DFT results

CHGNet 0.3.0 (machine-learned potential) run on tantalum oxide Ta2O5 in Pmmn, No. 59, -0.5% biaxial strain in the (001) plane finished: V/N = 14.0 Å³ per atom; vs measured: unstrained Ta2O5 (Pmmm): volume 12.73 Å³/atom (diffraction)